First-principles data

Tb₇PtI₁₂ (space group R3̄) by r2SCAN+rVV10 (remark: 4f levels left out) → energy above the convex hull 6 meV per atom, D_calc 6.44 g/cm^3, net moment of the non-4f electrons 0.00 μB per formula unit, spin-orbit-corrected formation energy per atom -1.495 eV/atom
NaBaBi (space group P6̄2m), n-type carriers by HSE06+SOC → peak thermoelectric power factor per relaxation time at 300 K 2.8 ×10¹⁰ W/(m K² s), peak thermoelectric power factor per relaxation time at 600 K 9.0 ×10¹⁰ W/(m K² s), peak thermoelectric power factor per relaxation time at 900 K 16 ×10¹⁰ W/(m K² s)
ScNbFe4 (space group F-43m) by r²SCAN → net magnetic moment μ 1.19 μ_B/atom; vs experimental value: Sc0.5Nb0.5Fe2 (alloy, P63/mmc): saturation moment per atom = 0.1433 μB (4 K, magnetometry)
AgCd2GaSe4 (space group Cm), (010) surface by HSE06, as a correction to r2SCAN+rVV10 → HSE06 ionization potential of the most stable surface 5.62 eV, E_vac − E_C (HSE06) 4.90 eV
C4H3CuI2N2 (space group P21/c) by r2SCAN+rVV10 → effective hole mass for density of states calculations 5.3 m₀, N_v at 300 K 3.1e+20 per cm³, E(VB) − E(VB−1) 0.00 eV
WMoS4 (space group P-3m1), S on Mo's site, in the growth that favours it most by r2SCAN+rVV10 with HSE06 band edges (remark: further charges may be stable) → E_form (E_F at midgap) 3.44 eV
diindium trioxide (space group Pbcn), T = 600 K by r²SCAN → lattice thermal conductivity along the a axis 5.6 W/(m·K), κ_lat (b axis) 5.7 W/(m·K), c-axis lattice thermal conductivity 5.6 W/(m·K)
BaAl₂Si₂ (space group Cmcm), p-type transport by r2SCAN+SOC (remark: The undoped crystal's own electrons and holes change the coefficient by 10 μV/K or more up to 10²¹ per cm³ at 300 K, up to 10²¹ at 600 K and up to 10²¹ at 900 K, and the second set's often at heavier doping and lower temperature too. Those values, of which some even have their sign reversed, hang on the overlap, and on giving electrons and holes the same relaxation time. r2SCAN can close a real gap) → thermoelectric power at 600 K and a carrier density of 1e+18 cm⁻³ -5 μV/K, thermoelectric power at 600 K and a carrier density of 1e+19 cm⁻³ -5 μV/K